LiGaI3 (P21/m, 20 atoms per cell, diffraction) | experimental | cell volume V 686.4 Å³
NdCuSeO (P4/nmm, Z = 2) | experimental | cell volume V 138.9 Å³